DFT results

crystal; space group; system; method; remark; ω_max(Γ) [cm⁻¹]; measured
HfTe; I41md; +6.75% shear strain between [110] and [001]; rev-vdW-DF2; without LO-TO splitting; 185; -
Sc4As3Te; Cmmm; -; r2SCAN; without LO-TO splitting; 280; -
La2PdZnP2O2; P-4m2; -; MACE-MPA-0 (machine-learned potential); without LO-TO splitting; 425; -
orthorhombic CuGeO3; Pmma; under uniaxial strain of -1.5% in the [010] direction; r²SCAN+D3(BJ); "not the ground state; without LO-TO splitting"; 869; unstrained CuGeO3 (orthorhombic, non-dimerized, Pmma): highest zone-centre phonon = 890.9 cm⁻¹ (single crystal, inelastic neutron scattering)
TaCu3; I4/mmm; lattice fixed to that of TaNi3; EAM (force field); without LO-TO splitting; 300; -
Cu2ScAlO4; P-3m1; -; r2SCAN; without LO-TO splitting; 771; -
h-TiAl2; -; -; r2SCAN; without LO-TO splitting; 362; -
TaMo8; I4/mmm; at 4.5 GPa; MACE-MPA-0 (machine-learned potential); without LO-TO splitting; 268; -
MoAs2; C2/m; (001) biaxial strain, ε = -1.6%; PBEsol; without LO-TO splitting; 324; -
AgTaCl6; R-3; +1.5% biaxial strain in the (0001) plane; BEEF-vdW; without LO-TO splitting; 356; -
Cr3Mo2WB6; C2; lattice fixed to that of Ta3Mo2WB6; MACE-MPA-0 (machine-learned potential); without LO-TO splitting; 608; -
CsHO; Cmc21; ε_biax = +3% in the (001) plane, all other strains zero; LDA; without LO-TO splitting; 2946; -
TaCr2; Fd-3m; -; LDA; without LO-TO splitting; 431; -
BaGaF5; C2/c; -; r2SCAN; "has imaginary modes; without LO-TO splitting"; 591; -
ordered W0.5Mo0.5S2; P-6m2; -; r²SCAN+rVV10; without LO-TO splitting; 472; -
PtCo2Al; I-4m2; -; MACE-MPA-0 (machine-learned potential); without LO-TO splitting; 290; -
Ca2Pd3Si; R-3m; +2% biaxial strain in the (11-20) plane; r2SCAN; without LO-TO splitting; 247; -
LiIO3; P42/n; -; r2SCAN; without LO-TO splitting; 843; LiIO3 (P63): highest zone-centre phonon = 848 cm⁻¹ (single crystal, E1 polar mode, Raman)
Pd6AuCu2Sn3; Pmmm; ε_biax = -2.25% in the (010) plane, all other strains zero; SevenNet-0 (machine-learned potential); without LO-TO splitting; 189; -
Sc4RhIn; P4/mmm; on the lattice of Hf4RhIn; PBEsol; without LO-TO splitting; 264; -
RhAu2Zn4; I4/mmm; -; PBEsol; without LO-TO splitting; 233; -
Ti2SSeTe2; Imm2; -; PBEsol; without LO-TO splitting; 343; -
Ni4B3; C2/c; -; r2SCAN; without LO-TO splitting; 696; -
wurtzite MgSe; -; -; r²SCAN+rVV10; without LO-TO splitting; 300; -
BaAg2ZnF6; P21/c; -; r2SCAN; "has imaginary modes; without LO-TO splitting"; 443; -
Cd3PbTe4; Pm-3m; -; MACE-MPA-0 (machine-learned potential); without LO-TO splitting; 94; -
Pt2NiAgAl6; P3m1; -; MACE-MPA-0 (machine-learned potential); without LO-TO splitting; 372; -
AlMo5; Cmmm; -; PET-OMat-S (machine-learned potential); without LO-TO splitting; 313; -
Na5TaO5; C2/c; -; r2SCAN; without LO-TO splitting; 765; -
CuPtS4; C2/c; -; r²SCAN+rVV10; without LO-TO splitting; 474; -
Co7NiGe4; C2/m; -; SevenNet-l3i5 (machine-learned potential); without LO-TO splitting; 277; -
CsNaPH; P3m1; -; PBEsol; without LO-TO splitting; 2162; -